Simulation summary

orthorhombic RhBa₄SbO₈ [Cmmm, orthorhombic]
functional: r2SCAN+SOC
remark: The undoped crystal's own electrons and holes change the coefficient by 10 μV/K or more up to 10¹⁹ per cm³ at 600 K and up to 10²⁰ at 900 K, and the second set's often at heavier doping and lower temperature too. Those values, of which some even have their sign reversed, hang on the gap, and on giving electrons and holes the same relaxation time. r2SCAN usually makes a gap too narrow. HSE06 gives these bands a gap of 1.84 eV
undoped electrical conductivity over relaxation time at room temperature: 0.00032 ×10¹⁸ per Ω m s
undoped electrical conductivity over relaxation time at 600 K: 0.10 ×10¹⁸ per Ω m s
undoped electrical conductivity over relaxation time at 900 K: 0.89 ×10¹⁸ per Ω m s

triclinic C₆H₁₆CoN₁₀O₈ [P-1, triclinic]
functional: rVV10
mean atomic volume: 9 Å³/atom
experimental value: volume 8.76 Å³/atom (193 K, diffraction)

monoclinic GaCl₂I [C2/m, monoclinic]
functional: PET-OMat-S+D3(BJ) (machine-learned potential)
mean atomic volume: 34 Å³/atom

cubic MnTiBa₂O₆ [Fm-3m, cubic]
functional: PET-OMat-S (machine-learned potential)
remark: not the ground state
longitudinal wave velocity of the polycrystalline aggregate: 6.727 km s⁻¹
speed of sound (shear waves, polycrystal): 4.026 km s⁻¹
elastic-constant Debye temperature TD: 567.2 K

Ag8GeS6 [Pmn21]
functional: hybrid DFT (HSE06)
calculated energy gap: 1.2 eV
experimental value: Ag8GeS6 (Pna21): band gap 1.4 eV (single crystal)

Be2PN3 [Cmc21], interstitial N, in the growth that favours it most
functional: r2SCAN with HSE06 band edges
formation energy (EF = Eg/2): 6.60 eV

orthorhombic NiCo₃SiGe [Pmn2₁, orthorhombic]
functional: PBEsol+DMFT
largest lasting magnetic moment of any d shell in the paramagnetic regime: 0.377 μ_B
largest instantaneous d-shell magnetic moment: 1.432 μ_B

cubic BiInCs₂I₆ [Fm-3m, cubic], -1.5% equibiaxial strain in (111)
functional: GW (G0W0@r2SCAN)
calculated energy gap: 1.1 eV

α-quartz SiO2 [P3221], Al on Si's site next to interstitial Na
functional: PBE0
ε(+1/0) − Ev: 0.83 eV

NaSrSb [F-43m], on the lattice of NaSrAs
functional: hybrid DFT (HSE06)
calculated energy gap: 2.3 eV

orthorhombic Ag₃AsS₄ [Pmn2₁, orthorhombic]
functional: DFT (r2SCAN)
powder SHG coefficient: 29.8 pm/V
maximum SHG coefficient d for parallel pump and harmonic polarizations: 60.6 pm/V
Miller's rule coefficient Δ: 0.111 pm/V

LiFeAs2O7 [C2]
functional: r2SCAN+U
phonon contribution to the Helmholtz free energy (T = 50 K): 75 meV per atom
phonon contribution to the Helmholtz free energy (T = 100 K): 73 meV per atom
phonon contribution to the Helmholtz free energy (T = 200 K): 64 meV per atom
phonon contribution to the Helmholtz free energy (T = 298 K): 48 meV per atom
phonon contribution to the Helmholtz free energy (T = 600 K): -36 meV per atom
phonon contribution to the Helmholtz free energy (T = 1000 K): -201 meV per atom

orthorhombic GeSbS [P222₁, orthorhombic]
functional: r2SCAN+rVV10
total magnetic moment per atom: 0.0 Bohr magnetons per atom

rhombohedral ThSrN₂ [R-3m, rhombohedral]
functional: hybrid DFT (HSE06)
calculated direct band gap: 1.90 eV

monoclinic ZnCuS₂O₈ [C2/m, monoclinic], +2.25% equibiaxial strain in (001)
functional: hybrid DFT (HSE06)
mean atomic volume: 12 Å³/atom

monoclinic Ag₃LaP₂S₈ [C2/c, monoclinic], interstitial silver (Agᵢ)
functional: hybrid DFT (HSE06)
ε(+1/−1) − Ev: 2.13 eV
Ec − ε(+1/−1): 0.90 eV